First-principles data

With rVV10, we obtain for TiSnPtS6 (space group R3) (at 6 GPa) (remark: without LO-TO splitting) a highest optical phonon frequency at Γ of 331 cm^-1. With r2SCAN meta-GGA, we obtain for WNiSi (space group Pnma) a real part of the dielectric constant at a wavelength of 633 nm of 8.3 and an imaginary part of the dielectric constant at a wavelength of 633 nm of 19. With vdW-DF3-opt1, we obtain for Ag3PS4 (space group Pmn2_1) ((001) plane strained biaxially by +1%) a theoretical bandgap energy of 0.92 eV. As measured, unstrained Ag3PS4 (Pmn21) has an optical gap of 2.43 eV (at room temperature, by diffuse reflectance). Calculations on MgFeCr4O8 (space group F-43m) with r²SCAN+U with independent particles and r²SCAN+U's gap, at long wavelengths yield a zero-frequency birefringence at the independent-particle level of 0.044 and a long-wavelength refractive index (IPA) of 2.19. With r²SCAN+rVV10, we obtain for CsKCd2BiSb (space group P3m1) an interband imaginary permittivity ε″ at 0.5 eV of 6.1, an interband imaginary permittivity ε″ at 0.75 eV of 7.6, an interband imaginary permittivity ε″ at 1 eV of 5.9, an interband imaginary permittivity ε″ at 1.25 eV of 4.8, an interband imaginary permittivity ε″ at 1.5 eV of 4.2 and an interband imaginary permittivity ε″ at 2 eV of 8.0. Calculations on Mn2ScTaO6 (space group P2_1/c) with r²SCAN+U yield a hull distance of 25 meV/atom, a density of 6.35 g/cc and an E_form (SOC) of -2.925 eV per atom. With r2SCAN meta-GGA, we obtain for YAlO3 (space group P2_1/m) a formation energy per atom of -3.57 eV per atom. In the lab, YAlO3 (perovskite, Pnma) shows a formation enthalpy of -1813.4 kJ/mol (298 K). With rVV10, we obtain for C14H8S2 (space group P21/c) (at 2 GPa) a theoretical bandgap energy of 2.21 eV.